[experimental] In4GeS4 (Pa-3, Z = 8, diffraction): unit cell volume = 1782 Å³
[experimental] CaZrO3 (Pm-3m, 5 atoms per cell, diffraction): unit cell volume = 64.96 Å³
[experimental] YbNiBN (tetragonal, P4/nmm, Z = 2): unit cell volume = 88.14 Å³
[experimental] Si (Ia-3, 16 atoms per cell, polycrystal, X-ray diffraction): unit cell volume = 291.1 Å³
[experimental] LaPb3 (Pm-3m, Z = 1, diffraction): unit cell volume = 117.1 Å³
[experimental] HgIn2Te4 (defect chalcopyrite, I-4, Z = 2, 298 K): unit cell volume = 468.2 Å³
[experimental] CsPbCl3 (perovskite, Pm-3m, Z = 1, high-temperature form, above 47 C): unit cell volume = 176.1 Å³
[experimental] MnBC5Cl2O5 (Fdd2, Z = 8, 173 K, diffraction): unit cell volume = 1937 Å³
[experimental] Pu (ε, bcc, Im-3m, 2 atoms per cell): unit cell volume = 48.02 Å³
[experimental] CeCuGe (P63/mmc, Z = 2, polycrystal, powder X-ray diffraction): unit cell volume = 127.3 Å³
[experimental] YIr4B4 (NdCo4B4 type, P42/n, 18 atoms per cell, X-ray diffraction): unit cell volume = 226.7 Å³
[experimental] Mg2Hg2SF6 (cubic, Fd-3m, Z = 8): unit cell volume = 1224 Å³
[experimental] TiPd2Sn (I4/mmm, 8 atoms per cell, polycrystal, low-temperature powder XRD): unit cell volume = 127.3 Å³
[experimental] Pb (fcc (A1), Fm-3m, 4 atoms per cell, 293 K, 99.99% purity, X-ray diffraction): unit cell volume = 121.3 Å³
[experimental] USnRh (P-62m, 9 atoms per cell, 85 K, neutron powder diffraction): unit cell volume = 186.7 Å³
[experimental] NiAg2O2 (R-3m, hexagonal axes, 15 atoms per cell, diffraction): unit cell volume = 177.3 Å³
[experimental] ThSe (Fm-3m, Z = 4, diffraction): unit cell volume = 202.8 Å³
[experimental] ZnSb2O4 (P42/mbc, Z = 4, diffraction): unit cell volume = 429.4 Å³
[experimental] ZnH24C6SN6O4 (P-3, 84 atoms per cell, 110 K, diffraction): unit cell volume = 663.5 Å³
[experimental] Co2SiO4 (spinel, Fd-3m, Z = 8, high-pressure phase): unit cell volume = 539.4 Å³
[experimental] KReO4 (I41/a, 24 atoms per cell, 295 K, neutron powder diffraction): unit cell volume = 409.2 Å³
[experimental] H9C3N2O2 (P21/c, 64 atoms per cell, 298 K, diffraction): unit cell volume = 553.5 Å³
[experimental] Ba4GeAs4 (P-43n, 72 atoms per cell, single crystal, X-ray diffraction): unit cell volume = 2416 Å³
[experimental] K6NbAs3O (P213, 44 atoms per cell, 293 K, diffraction): unit cell volume = 1346 Å³
[experimental] Ta5Si3 (I4/mcm, 32 atoms per cell, diffraction): unit cell volume = 504.3 Å³
[experimental] Rb2TiBr6 (K2PtCl6 type, Fm-3m, 36 atoms per cell, X-ray powder diffraction): unit cell volume = 1122 Å³
[experimental] CsPrP4O12 (P21, 36 atoms per cell, diffraction): unit cell volume = 571.3 Å³
[experimental] Os (P63/mmc, 2 atoms per cell): unit cell volume = 27.82 Å³
[experimental] SnH16Se3N7 (P-1, Z = 2, 293 K, diffraction): unit cell volume = 595.9 Å³
[experimental] TaMn2 (C14, P63/mmc, 12 atoms per cell): unit cell volume = 163.5 Å³
[experimental] Cs5Mo21Se23 (P63/m, Z = 2, diffraction): unit cell volume = 2415 Å³
[experimental] C16H12N8PdPtS4 (C2/m, 84 atoms per cell, 298 K, diffraction): unit cell volume = 1204 Å³